DFT results

At the r2SCAN level, MoP (space group I41md) shows a superconducting pairing gap of 0.51 meV, a spread in the pairing gap Δ of 100 %, a λ$_L$ of 54 nm, a coherence length of 110 nm, a γ (with electron-phonon mass enhancement) of 4.7 mJ/(K² mol of formula units) and a sum of the spin-up and spin-down DOS at the Fermi energy of 0.64 per eV per atom. In the lab, MoP (P-6m2) shows a Sommerfeld coefficient of 2.38 mJ/(mol K²) (from the heat capacity, on a single crystal).

At the PBEsol + spin-orbit coupling level, L12 LaSn$_3$ (space group Pm-3m, No. 221) shows a superconducting pairing gap of 0.56 meV, a spread in the pairing gap Δ of 24 %, a λ$_L$ of 40 nm, a coherence length of 170 nm, a γ (with electron-phonon mass enhancement) of 11 mJ/(K² mol of formula units) and a sum of the spin-up and spin-down DOS at the Fermi energy of 0.66 per eV per atom. When it is measured, the Sommerfeld coefficient is 11.6 mJ/(mol K²).

At the PBEsol + spin-orbit coupling level, rocksalt HfN (space group Fm-3m, No. 225) shows a superconducting pairing gap of 1.1 meV, a spread in the pairing gap Δ of 42 %, a λ$_L$ of 28 nm, a coherence length of 120 nm, a γ (with electron-phonon mass enhancement) of 2.4 mJ/(K² mol of formula units) and a sum of the spin-up and spin-down DOS at the Fermi energy of 0.30 per eV per atom. When HfN (Fm-3m) is measured, the Sommerfeld coefficient is 2.72 mJ/(mol K²) (nearly stoichiometric composition).